Fe1 Zn3 Zr4 (P4/mmm)
functional: r²SCAN with spin–orbit coupling
anisotropy constant K: 0.11 MJ/m³

Fe1 Ni2 (C2/m)
functional: r²SCAN with spin–orbit coupling
anisotropy constant K: 0.45 MJ/m³
E$_{MAE}$: 0.031 meV per magnetic atom
magnetocrystalline anisotropy field μ₀H_A: 0.74 T
hardness parameter κ: 0.49
BH_max limit: 464 kJ/m³
magnetic polarization J (spin only): 1.53 T
measured: Fe1 Ni2 (alloy, Fm-3m): saturation moment per atom = 1.444 μB (2 K, SQUID)

C$_8$H$_{11}$FeO$_5$ (P2$_1$/m)
functional: r²SCAN with spin–orbit coupling
anisotropy constant K: 0.10 MJ/m³
E$_{MAE}$: 0.14 meV per magnetic atom

Co2 Fe1 Ge1 (P4/mmm)
functional: r²SCAN with spin–orbit coupling
anisotropy constant K: -0.71 MJ/m³
E$_{MAE}$: -0.069 meV per magnetic atom
magnetic polarization J (spin only): 1.47 T
measured: Co2 Fe1 Ge1 (Fm-3m): saturation moment per atom = 1.427 μB (polycrystal, 1.8 K, VSM)

MgMnRh2C (P4/mmm)
functional: r²SCAN with spin–orbit coupling
anisotropy constant K: -1.14 MJ/m³
E$_{MAE}$: -0.46 meV per magnetic atom

Fe1 Pd8 Pt2 (C2/m)
functional: r²SCAN with spin–orbit coupling
anisotropy constant K: 0.88 MJ/m³
E$_{MAE}$: 0.90 meV per magnetic atom
magnetocrystalline anisotropy field μ₀H_A: 4.7 T
hardness parameter κ: 2.22
BH_max limit: 45 kJ/m³
magnetic polarization J (spin only): 0.48 T

Fe2 Ga1 (P6$_3$/mmc)
functional: r²SCAN with spin–orbit coupling
anisotropy constant K: 1.30 MJ/m³
E$_{MAE}$: 0.15 meV per magnetic atom
magnetocrystalline anisotropy field μ₀H_A: 2.0 T
hardness parameter κ: 0.80
BH_max limit: 508 kJ/m³
magnetic polarization J (spin only): 1.60 T

Co4 Si2 Ti1 (P4$_2$/mnm)
functional: r²SCAN with spin–orbit coupling
anisotropy constant K: 1.19 MJ/m³
E$_{MAE}$: 0.16 meV per magnetic atom
magnetocrystalline anisotropy field μ₀H_A: 3.5 T
hardness parameter κ: 1.43
BH_max limit: 145 kJ/m³
magnetic polarization J (spin only): 0.85 T